Simulation summary

LuY3C4Cl4 (space group #8) / r2SCAN+rVV10 / average volume per atom 19 Å^3/atom
Ba2PtAg(101) surface (space group #11) / r2SCAN / work function Φ 2.5 eV
OsTe2 (space group Pnnm) / r2SCAN+rVV10 / ρ 10.73 g/cm3 / energy above the lowest-energy combination of other phases -153 meV atom⁻¹ / cohesive energy Ec 4.69 eV/atom
BaHgSn (space group #194), compare: mixture / LDA / V0 (LDA) 31.28 Å^3/atom / LDA formation energy -0.666 eV/atom [experiment: volume = 33.17 Å³/atom (diffraction)]
Na3CaNiGe (space group #129) / r2SCAN / lowest principal plasma energy 2.95 eV / integrated solar absorptance A_sol of an optically flat surface 25 % / LSPR quality factor −ε′/ε″ (λ = 633 nm) 2.04 / power reflection coefficient at 633 nm 75 % / visible light transmittance of a film 10 nm thick 65 % / absolute reflectance anisotropy between polarizations at 633 nm 12 points
Fe2NbVO6 (space group #146) / r2SCAN / magnetization M 0.6 μB per atom
Rb2K4O3 (space group #71) / r2SCAN / ρ 3.02 g/cm3 / energy above the lowest-energy combination of other phases 11 meV atom⁻¹ / cohesive energy Ec 2.61 eV/atom
KSnAs (space group #186) / r2SCAN+rVV10 with independent particles and r2SCAN+rVV10's gap, at long wavelengths / static birefringence Δn (IPA) 0.347 / index of refraction n(λ → ∞) at the independent-particle level 3.11
Na3MgYSe4 (space group #215) / r2SCAN / directional harmonic mean hole mass ⟨1/mh*⟩⁻¹ 1.280 m₀
CrRe2O6 (space group #136) / PBE / average volume per atom 11 Å^3/atom
Cs3BO3 (cesium orthoborate) (space group #176) / PBE / heat of formation -1.8 eV/atom
rock-salt HfC (space group Fm-3m), at 4 GPa / PBE / average volume per atom 12 Å^3/atom
Cs2ThUSe6 (space group #225) / HSE06 / computed electronic band gap 1.1 eV
Sc2PtAl3 (space group #166) / r2SCAN / ρ 5.87 g/cm3 / energy above the lowest-energy combination of other phases 19 meV atom⁻¹ / cohesive energy Ec 4.96 eV/atom / DOS(EF) 0.67 per eV per atom
AgCuAl (space group #216) / LDA (remark: without LO-TO splitting) / highest optical phonon frequency at Γ 251 1/cm
CaB2S4 (space group #148) / HSE06 / electronic part of the relative permittivity (εel) 4.27 / wavenumber of the lowest optical phonon at the Γ point 39 1/cm
K2Na2BaSb2 (space group #187) / HSE06 / computed electronic band gap 1.2 eV
zinc-blende silicon carbide / PBE0@PBE / computed direct band gap 6.418 eV [experiment: smallest direct gap = 6.0 eV (3C, 298 K)]
SrY3Te4 (space group #221) / r2SCAN / ρ 5.82 g/cm3 / energy above the lowest-energy combination of other phases 83 meV atom⁻¹ / DOS(EF) 0.49 per eV per atom
Rb2CdGeSe4 (space group #121) / r2SCAN+rVV10 / ρ 4.83 g/cm3 / energy above the lowest-energy combination of other phases -14 meV atom⁻¹ / cohesive energy Ec 3.20 eV/atom
Ra2ScNbO6 (space group #28) / r2SCAN / average volume per atom 15 Å^3/atom
Cr2V3F12 (space group #3) / r2SCAN+U / ρ 4.01 g/cm3
BiCdS2Cl (space group Pnma) / r2SCAN / ρ 5.78 g/cm3 / energy above the lowest-energy combination of other phases -17 meV atom⁻¹ / cohesive energy Ec 2.92 eV/atom
Rb2AgGaI6 (space group #14) / HSE06 / computed electronic band gap 1.0 eV
LuBiSe3 (space group P21/m) / HSE06 / computed minimum direct band gap 2.16 eV
B2 AuLu / PBEsol / density of states N(E) averaged over approximately EF ± 0.2 eV 0.478 states/eV per atom / avg. Fermi velocity vF 7.273 10⁵ m/s / Hill shear modulus 40.73 GPa / E_Hill 108.5 GPa / elastic stiffness coefficient c11 150.3 GPa / elastic stiffness coefficient c12 86.15 GPa
HfReBeB (space group #38) / r2SCAN / average volume per atom 12 Å^3/atom
InAuAgSn (space group #156) / PET-MAD-S 1.6 (machine-learned potential) / heat of formation -0.1 eV/atom
NaOsO3 (space group #167) / r2SCAN / ρ 7.95 g/cm3 / cohesive energy Ec 4.98 eV/atom
hexagonal diamond silicon, +1.5% uniaxial strain along [11-20], other dimensions held / SCC-DFTB (tight binding) / strain energy per atom 2.603 meV atom⁻¹ / σ_uniaxial (tensile > 0) 2.703 GPa
MgPt2Au (space group #10) / r2SCAN / ρ 15.93 g/cm3 / energy above the lowest-energy combination of other phases 116 meV atom⁻¹ / cohesive energy Ec 4.56 eV/atom / DOS(EF) 0.40 per eV per atom
Si(OH)F3 (trifluorosilanol) (space group #2) / r2SCAN+rVV10 / ρ 3.25 g/cm3 / energy above the lowest-energy combination of other phases 31 meV atom⁻¹ / cohesive energy Ec 4.87 eV/atom